Crystal; Space group; System; Functional; Volume [Å3/atom]; experiment
SiC; No. 44; -; PET-OMat-S (machine-learned potential); 11.0; SiC (24-layer polytype, R3m): volume = 10.37 Å³/atom (diffraction)
Ba2SrPd4Bi3; P-4m2; -; r²SCAN+rVV10; 26.9; -
AgGa32SiBi16P15; No. 3; non-spin-polarized; r²SCAN+rVV10; 24.9; -
UO2(NO3)2·6H2O; Cmc21; -; r²SCAN+rVV10; 9.5; -